Calculated properties

When PbBiGaTe4 [I-4m2] is calculated with DFT (r2SCAN), the volume is 34.6 Å³ per atom.
We ran DFT (r2SCAN) on HfLiPdSr [P4/nmm] and found that its volume is 24.4 Å³ per atom.
We ran DFT (r2SCAN) on CsLaCl3 [Pm-3m] and found that its volume is 36.0 Å³ per atom.
When YAgSb2 [P4/nmm] is calculated with PET-OMAD-S (machine-learned potential), the volume is 23.4 Å³ per atom.
We ran DFT (r2SCAN) on AlLiO8S2 [P-4] and found that its volume is 14.6 Å³ per atom.
We ran DFT (LDA) on β-Sn [I4_1/amd] and found that its volume is 26.6 Å³ per atom. Measurements on Sn (I41/amd) find a volume of 27.06 Å³/atom (298 K, diffraction).
When hcp Zn [P6_3/mmc] is calculated with DFT-PBEsol, the volume is 14.4 Å³ per atom. Experimentally, it has a volume of 15.21 Å³/atom (diffraction).
When Na3Bi [Fm-3m] is calculated with r²SCAN+rVV10, the volume is 27.1 Å³ per atom.